Q: What does HSE06 hybrid DFT give for CsYCdSe$_3$ [Cmcm]?
A: The theoretical band-gap energy is 3.14 eV.
When it is measured, the optical gap is 2.54 eV (for light along the 11.1 Å axis, at an unstated temperature, by optical absorption, on a single crystal).

Task: estimate the r2SCAN meta-GGA result for glassy MoWSiB (atomic ratio Mo:W:Si:B = 31:19:10:40) (remark: a learned potential made the glass).
Answer: ρ (Kubo-Greenwood, 300 K) 179 uOhm cm

Task: estimate the PET-OMat-S (machine-learned potential) result for NaAg$_3$TiS$_4$ [P$\bar{4}$3m].
Answer: V/N 24.7 Å3/atom

Task: estimate the r2SCAN meta-GGA result for LiTl$_3$O$_2$ [C2/m].
Answer: r²SCAN energy gap without spin-orbit interaction 0.98 eV

Q: What does r2SCAN meta-GGA give for MoGe2 [Pnma] (at 300 K)?
A: The frequency ω at which the normalized cumulative κ$_L$ of 100 nm grains reaches 50% is 122 cm^-1 and the frequency ω at which the normalized cumulative κ$_L$ of 100 nm grains reaches 90% is 210 cm^-1.

Task: estimate the r2SCAN meta-GGA result for Cs$_2$Cu$_3$HfF$_{12}$ [R$\bar{3}$m].
Answer: effective hole mass parallel to the ab plane 16 mₑ and m*$_h$,∥c 10 mₑ

Task: estimate the r²SCAN with HSE06 band edges result for an oxygen self-interstitial in Ba$_4$Ga$_2$O$_7$ [P2$_1$/c] (at the chemical potential limit most favorable to the defect) (remark: further charges may be stable).
Answer: formation energy (E$_F$ = E$_g$/2) 0.45 eV

Q: What does rVV10 give for an isolated sheet of PtVSe3Te [No. 6] (2-layer)?
A: The cleavage energy is 0.52 J m⁻².

Q: What does r²SCAN+rVV10 give for Sr2SI2 [R-3m]?
A: The electron effective mass m$_n$* (density of states) is 3.2 mₑ, the conduction band effective density of states N$_c$ at 300 K is 1.4e+20 per cm³, the energy separation between the two lowest conduction bands is 1.67 eV, the valence-band hole effective mass is 1.3 mₑ, the effective hole mass for density of states calculations is 1.8 mₑ and the effective density of states at the valence band edge at 300 K is 5.9e+19 per cm³.

Task: estimate the PBEsol+DMFT result for ScPd$_4$AlGa$_2$ [P4/mmm].
Answer: maximum dynamically screened moment of a d shell in the paramagnetic state 0.012 μ_B, largest instantaneous d-shell magnetic moment 0.727 μ_B and quasiparticle mass enhancement 1.013

Q: What does mBEEF give for Sr$_2$Ta$_2$O$_7$ [Cmcm] (applied [100]–[001] shear of +1.12%)?
A: The theoretical smallest direct gap is 3.361 eV.
In the lab, unstrained Sr2Ta2O7 (Cmcm) shows a band gap of 4.6 eV.

Q: What does r²SCAN+rVV10 give for ZrTiGe$_2$Te$_2$ [P4mm]?
A: The vertical distance between the top and bottom atoms of a layer is 6.83 Å, the layer strain upon isolation from the bulk is -0.6 %, the interlayer spacing in the crystal is 9.59 Å and the d$_{min}$ (interlayer, atom to atom) is 3.88 Å.

Task: estimate the r2SCAN meta-GGA result for CaCu$_3$Pt$_4$O$_{12}$ [Im$\bar{3}$].
Answer: electron effective mass m* 1.30 mₑ

Task: estimate the r2SCAN meta-GGA result for Nb$_4$Rh$_5$In [P4/mmm].
Answer: reflectance at a wavelength of 450 nm 58 %, reflectance at a wavelength of 550 nm 62 %, reflectance at a wavelength of 633 nm 62 % and reflectance at a wavelength of 650 nm 61 %

Task: estimate the r2SCAN meta-GGA result for ordered Cd$_{0.75}$Zn$_{0.25}$S [P$\bar{4}$m2].
Answer: lowest ω$_{opt}$(Γ) (< 0 if imaginary) 46.44 cm^-1, κ$_l$,avg (300 K) 9.549 W/(m K), κ$_L$ perpendicular to c at 300 K 10.07 W/(m K), lattice thermal conductivity in the c direction at 300 K 8.499 W/(m K) and mean κ$_{lat}$ of the monoisotopic crystal at T = 300 K 9.935 W/(m K)

Q: What does DFT (PBEsol) give for Fe [Fm-3m] (spins tetrahedral) (remark: doubtful)?
A: The density of states within about 0.4 eV of the Fermi energy is 1.519 states/eV per atom and the energy referenced to the calculation started from parallel spins is -11.86 meV per Fe atom.

Q: What does r2SCAN meta-GGA give for Y$_2$TiPt$_4$Si$_3$ [P$\bar{4}$m2]?
A: The ω$_p$ is 2.62 eV, the root-mean-square Fermi velocity is 2.55 ×10⁵ m/s, the ρ·λ is 20.6 ×10⁻¹⁶ Ω m², the min. plasma freq. is 1.65 eV, the maximum plasma frequency is 2.99 eV and the electrical resistivity times electron mean free path (ρ·λ) for transport along the best axis is 15.7 ×10⁻¹⁶ Ω m².

Task: estimate the r2SCAN meta-GGA result for the (100) surface of Hg2Zn3S2Te3 [Imm2] (8.4 Å film).
Answer: surface EA 4.24 eV

Q: What does r2SCAN meta-GGA give for Cu2MgTiSe4 [I-42m] (remark: signs depend on the cell's orientation)?
A: The clamped-ion electro-optic coefficient r$_{63}$ is 4.71 pm/V and the clamped-ion electro-optic coefficient r$_{41}$ is 3.75 pm/V.

Task: estimate the HSE06 hybrid DFT result for a random solid solution of GaRhO$_3$ [R$\bar{3}$c].
Answer: theoretical band-gap energy 3.15 eV

Task: estimate the r2SCAN meta-GGA result for HfZr$_2$Ni [Cmcm].
Answer: formation energy from the elements -0.23 eV/atom

Q: What does HSE06 hybrid DFT give for In$_7$Ga$_8$Al$_{16}$SbO$_{48}$ [P2]?
A: The calculated density is 4.77 g/cm3.

Task: estimate the r²SCAN+rVV10 result for NiTiSnSe$_3$ [P2$_1$/m].
Answer: first-neighbor distance r(Ni–Se) 2.35 Å, first-neighbor distance r(Ti–Se) 2.50 Å and first-neighbor distance r(Ni–Sn) 2.78 Å

Task: estimate the HSE06 hybrid DFT result for Mg$_2$MnI$_6$ [P$\bar{3}$1m].
Answer: size of the largest magnetic moment inside any manganese atomic sphere 4.63 μ_B